DFT results

At the LDA level, rock-salt strontium telluride [No. 225] shows a B0 of 39 GPa. In experiments on it, the bulk modulus is 39.5 GPa (powder).
According to PBEsol, ordered FeSe1.5S0.5 [No. 6] has a B0 of 145 GPa.
At the PET-MAD-S 1.6 (machine-learned potential) level, Ga2InAl3P3As3 [No. 8] shows a B0 of 70 GPa.
At the r2SCAN+rVV10 level, ThInBaCsTe5 [No. 36] shows a B0 of 20 GPa.